Calculated properties

BLYP predicts that a (101) slab of rubidium palladium iodide Rb2PdI6 (I4/m) (slab thickness = 12.7 Å) has a calculated minimum direct band gap of 0.421 eV.
GW (G0W0@r²SCAN) gives TeSe2 (C2/m) a calculated minimum direct band gap of 1.101 eV.
GGA-PBEsol gives the magnesium oxide MgO2 (Pa-3) (-1% biaxial strain parallel to (001)) a calculated minimum direct band gap of 4.019 eV. Measurements on MgO2 (Pa-3) find an optical gap of 4.41 eV (nanostructure, UV-Vis absorption).
SCAN0 predicts that Cu2Bi2ZrO4Se2 (I4/mmm) has a calculated minimum direct band gap of 2.447 eV.
HSE gives a GeO2(001) slab (C2/m) (slab thickness = 19.6 Å) a calculated minimum direct band gap of 4.567 eV. Experiment gives bulk GeO2 (rutile, P42/mnm) a band gap of 4.68 eV.
HSE gives Ba3SiO5 (P-43m) a calculated minimum direct band gap of 4.437 eV.
WC predicts that the indium rhodium fluoride InRhF6 (R-3) has a calculated minimum direct band gap of 1.364 eV.
GGA-PBEsol predicts that the strontium scandium oxide Sr3Sc2O6 (I4/mmm) (+6.75% shear, axes [100] and [001]) has a calculated minimum direct band gap of 2.627 eV.
HSE12 gives the (001) surface of KAsF6 (C2/m) (8.4 Å film) a calculated minimum direct band gap of 9.258 eV.
GGA-PBEsol predicts that Li2HCl (R-3m) has a calculated minimum direct band gap of 3.883 eV.
HSE predicts that antifluorite Rb2Se (Fm-3m) has a calculated minimum direct band gap of 2.991 eV.
HSE gives a (110) slab of lead zirconium oxide PbZrO3 (P21/c) (slab thickness = 8.7 Å) a calculated minimum direct band gap of 3.134 eV.